{"compound": "Al1 Cu2 Ga1 Te4", "space_group": "I-4, tetragonal", "method": "r²SCAN+rVV10", "bulk modulus [GPa]": 58}
{"compound": "lanthanum niobate", "space_group": "P2/c, monoclinic", "method": "r²SCAN+rVV10", "bulk modulus [GPa]": 149, "lab value": "LaNbO4 (C2/c): bulk modulus 111 GPa (high-pressure study to 3.3 GPa)"}
{"compound": "Mg4 S1 Sn2 Te5", "space_group": "P3m1, trigonal", "method": "DFT-PBEsol", "bulk modulus [GPa]": 51}
{"compound": "Au1 Lu1 Os1 Sc1", "space_group": "P4/nmm, tetragonal", "method": "DFT (r2SCAN)", "bulk modulus [GPa]": 139}
{"compound": "chalcopyrite CuInS2", "space_group": "I-42d", "method": "PET-OMAD-S (machine-learned potential)", "bulk modulus [GPa]": 73, "lab value": "bulk modulus 71.1 GPa (chalcopyrite)"}
{"compound": "Ag1 Ca3 Pd2", "space_group": "P4/mmm, tetragonal", "method": "DFT-PBEsol", "bulk modulus [GPa]": 55}
{"compound": "Ag5 Sc1 Y4", "space_group": "P4/mmm, tetragonal", "method": "DFT (r2SCAN)", "bulk modulus [GPa]": 75}
{"compound": "TaFe2Ni9", "space_group": "P4/mmm", "method": "DFT (r2SCAN)", "bulk modulus [GPa]": 221}
{"compound": "Al10 Os2 Yb1", "space_group": "Cmcm, orthorhombic", "method": "DFT (r2SCAN)", "bulk modulus [GPa]": 126}
{"compound": "Al2 N2 Ti3 V1", "space_group": "P3m1, trigonal", "method": "DFT-PBEsol", "bulk modulus [GPa]": 171}
{"compound": "In4 Mg5 Pd1", "space_group": "P4/mmm, tetragonal", "method": "DFT (r2SCAN)", "bulk modulus [GPa]": 53}
{"compound": "Br6 Se1 Tl2", "space_group": "I4/m, tetragonal", "method": "DFT (LDA)", "bulk modulus [GPa]": 27}
{"compound": "Ge6 Hf2 Ti1", "space_group": "C222, orthorhombic", "method": "DFT-PBEsol", "bulk modulus [GPa]": 128}
{"compound": "platinum", "method": "DFT (r2SCAN)", "bulk modulus [GPa]": 272, "lab value": "bulk modulus 282.7 GPa (298 K)"}
{"compound": "Hf6 O1 Zn6", "space_group": "Fd-3m, cubic", "method": "DFT (r2SCAN)", "bulk modulus [GPa]": 134}
{"compound": "Hf3 S5 Se3 Ti1", "space_group": "P3m1, trigonal", "method": "rVV10", "bulk modulus [GPa]": 37}